First-principles data

* α-La2S3: PBE volume 25.3 Å³/atom; vs measured: volume = 25.78 Å³/atom (diffraction)
* BaPtP (P213): r2SCAN plasma energy in r2SCAN 1.66 eV, resistivity at 300 K of a square wire 8 nm wide in r2SCAN 201.2 μΩ cm, phonon-limited resistivity at 77 K by Ziman's formula in r2SCAN 21.18 μΩ cm, rise of the phonon-limited resistivity with temperature at 300 K in r2SCAN 0.369 % per K, Drude lifetime of the electrons at 300 K in r2SCAN 13.0 fs, ratio of the highest to the lowest resistivity by direction in r2SCAN 1